DFT results

formula	space group	system	functional	result	measured
Rb2PtP2	Cmcm	element: Rb	r2SCAN+rVV10, harmonic	ω_upper/ω_lower of the lowest phonon gap (r2SCAN, 1 if none) 1.38; zero-point energy E_ZP from r2SCAN phonons 27.6 meV atom⁻¹; vib. entropy (298 K, r2SCAN) 209.0 J/(mol K); r2SCAN Rb-projected mean phonon frequency ⟨ω⟩ 74 1/cm; ⟨F⟩_Rb (r²SCAN) 31 N/m; RMS displacement of Rb along one axis at 0 K (r2SCAN) 0.055 Å	-
CaSeO2	P1, no. 1	-	PBEsol, quasi-harmonic to first order, at constant pressure	PBEsol specific heat at constant pressure at 300 K 82.8 J/(mol K)	-
AgBiTe2	R-3m	-	DFT (PBEsol)	lowest zone-center optical phonon frequency (negative if imaginary) 61.70 1/cm; orientation-averaged linear thermal expansion coefficient α_L(300 K) 18.66 ×10⁻⁶ K⁻¹; Grüneisen parameter at 300 K 2.256; isobaric heat capacity at 300 K 102.84 J/(mol K); third-law entropy at 298.15 K 206.84 J/(mol K)	AgBiTe2 (phase not stated): linear thermal expansion coefficient 20 10⁻⁶/K (above 120 C, intermediate phase)
intermetallic LiReIr4Zn2	P-6m2, no. 187	temperature: 300	PET-OMAD, anharmonic (SCPH), at 300 K, on a structure that the potential relaxed and DFT didn't	volume at 300 K from SCPH with a machine-learned potential 13.92 Å3/atom; SCPH vibrational entropy S_vib at 300 K (MLIP) 270.4 J/(mol K)	-
Tl3Co4F13 (thallium cobalt fluoride)	I4/mmm, no. 139	-	PET-OMat, harmonic (on a structure that the potential relaxed and DFT didn't)	edge ratio ν_high/ν_low of the lowest-lying vibrational band gap predicted by an ML potential (1 for a gapless spectrum) 1.11; ZPE (MLIP) 36.6 meV atom⁻¹; vibrational entropy at 298 K from a machine-learning potential 650 J/(mol K); constant-volume heat capacity C_V at 298 K (MLIP, harmonic approximation) 454 J/(mol K)	-
fcc copper (Cu)	-	3 GPa	PET-OMAD-S (machine-learned potential)	orientation-averaged linear thermal expansion coefficient α_L(300 K) 14.51 ×10⁻⁶ K⁻¹; Grüneisen parameter at 300 K 2.062; isobaric heat capacity at 300 K 24.01 J/(mol K); third-law entropy at 298.15 K 30.86 J/(mol K)	Cu (Fm-3m) at ambient pressure: heat capacity 24.2 J/(mol K) (293 K), standard entropy 33.17 J/(mol K) (298 K); Cu (fcc, Fm-3m) at ambient pressure: linear thermal expansion coefficient 16.5 10⁻⁶/K (298 K), Grüneisen parameter 1.96 (298 K, from expansion, compressibility and heat capacity)
BeVO2(PO4)	P1, no. 1	-	a learned potential, harmonic, at constant volume, on a structure that the potential relaxed and DFT didn't	constant-volume heat capacity C_V at 298 K (MLIP, harmonic approximation) 138.6 J/(mol K)	-
TiS	P63/mmc	-	PET-OMAD-S (machine-learned potential)	third-law entropy at 298.15 K 43.10 J/(mol K)	standard entropy 56 J/(mol K) (hexagonal, 298 K)
BN	F-43m	-	PET-OMAD-S (machine-learned potential)	orientation-averaged linear thermal expansion coefficient α_L(300 K) 1.788 ×10⁻⁶ K⁻¹; Grüneisen parameter at 300 K 0.808; isobaric heat capacity at 300 K 17.086 J/(mol K); third-law entropy at 298.15 K 7.214 J/(mol K)	linear thermal expansion coefficient 1.15 10⁻⁶/K (cubic, 298 K), heat capacity 16 J/(mol K) (at 300 K); BN (phase not stated): standard entropy 14.81 J/(mol K) (298.15 K)
zinc-blende carborundum (SiC)	-	-	PET-OMAD-S (machine-learned potential)	orientation-averaged linear thermal expansion coefficient α_L(300 K) 2.400 ×10⁻⁶ K⁻¹; Grüneisen parameter at 300 K 0.697; isobaric heat capacity at 300 K 27.46 J/(mol K); third-law entropy at 298.15 K 17.322 J/(mol K)	linear thermal expansion coefficient 4.7 10⁻⁶/K (β), heat capacity 26.9 J/(mol K) (cubic, 298 K), standard entropy 16.61 J/(mol K) (cubic, beta, 298.15 K); SiC (phase not stated): Grüneisen parameter 0.76 (high-temperature value, thermal expansion)
Mo3SiTe3	P63/m	element: Te	a learned potential, harmonic, on a structure that the potential relaxed and DFT didn't	edge ratio ν_high/ν_low of the lowest-lying vibrational band gap predicted by an ML potential (1 for a gapless spectrum) 1.04; ZPE (MLIP) 34.0 meV atom⁻¹; vibrational entropy at 298 K from a machine-learning potential 223.3 J/(mol K); MLIP-predicted mean tellurium phonon frequency 137 1/cm; rms displacement of Te along one axis at 298 K from a machine-learned potential 0.073 Å	-
intermetallic LiZn3	Cmcm, no. 63	-	PET-OMAD, quasi-harmonic to first order, at constant pressure (on a structure that the potential relaxed and DFT didn't)	constant-pressure heat capacity at 300 K from a machine-learning potential 98.4 J/(mol K)	-